Li₅CuSbAs in Pmma by DFT (r2SCAN) => average volume per atom 17.1 A^3/atom
c-BP, under 8 GPa by hybrid DFT (HSE06) => calculated lowest direct bandgap 4.463 eV [experiment: BP (F-43m): smallest direct gap 4.25 eV (film, photo- and electroreflectance)]
AcHfN₂ in R3̄m by DFT (r2SCAN) => ΔH_f -1.56 eV per atom
MnS₂, 2D sheet by DFT (LDA) (remark: not the ground state) => mean density of states in a window of roughly ±0.2 eV centred on E_F 0.464 states/eV per atom, spin polarization near E_F -28.07 %, maximum spin magnetic moment on a single atom 2.627 μ_B
Lu10O11(SeO3)4 in Aea2 by DFT (PBEsol) => calculated smallest direct band-gap energy E_g,dir 3.84 eV
kesterite Na₂ZnSnS₄ by HSE06 with spin-orbit coupling => E_g,dir − E_g (HSE06+SOC) 0.00 eV, HSE06 band gap reduction due to spin-orbit coupling 0.00 eV
Cs₂SiAs₂ in Ibam by r2SCAN+rVV10 => volumetric mass density 4.22 g/cm³, energy above the convex hull of competing phases -111 meV per atom, cohesive energy E_c 3.12 eV per atom
scheelite-type SmVO₄ by DFT (PBEsol) (remark: without LO-TO splitting) => highest-frequency Γ mode without LO–TO splitting 837 cm⁻¹ [experiment: SmVO4 (I41/amd): highest zone-centre phonon 877 cm⁻¹ (Raman)]
SrIrH₇ in P2₁2₁2 by r2SCAN+rVV10 => volumetric mass density 5.58 g/cm³, energy above the convex hull of competing phases -17 meV per atom, cohesive energy E_c 3.31 eV per atom
Cu₂MnF₆ in P3̄m1 by DFT (PBE) => ΔH_f -1.75 eV per atom
TiMnNiSb in P4/nmm by r2SCAN+rVV10 => volumetric mass density 7.90 g/cm³, energy above the convex hull of competing phases 137 meV per atom, cohesive energy E_c 4.35 eV per atom, electronic density of states at the Fermi level N(E_F) 0.46 per eV per atom
LaAl₂Ge₂ in P3̄m1, uniaxial strain ε = +1% along [0001] by DFT (r2SCAN) => mean density of states in a window of roughly ±0.2 eV centred on E_F 0.351 states/eV per atom, ħω_p (directional average) 4.361 eV, ħω_p,ab 5.154 eV, Drude ħω_p (c-axis component) 1.987 eV, orientation-averaged ρλ product 18.32 10⁻¹⁶ Ω m², in-plane ρ_0 × λ (⊥ c) 13.41 10⁻¹⁶ Ω m²
TlCuFeSe₂ in I4̄m2 by a test of r2SCAN's magnetic order (no splitting calculated) => mean altermagnetic spin-splitting energy calculated with the HSE06 hybrid functional 0.000 eV
PtTe in R-3m by DFT (r2SCAN) => ΔH_f -0.24 eV per atom
C15 CaAl₂, pH: 7 by a Pourbaix diagram (r2SCAN, with tabulated energies of ions and oxides) => Pourbaix decomposition energy at pH 7 and 1.23 V 7.71 eV per atom, fraction of non-O, non-H atoms dissolved or released as gas at pH 7 and 1.23 V 33 %
CdSO₄ in I4̄ by PET-OMAD-S (machine-learned potential) => G_H 6.73 GPa, VRH-averaged elastic modulus E 17.81 GPa, C11 35.40 GPa, C12 8.80 GPa, C13 13.89 GPa, C33 16.39 GPa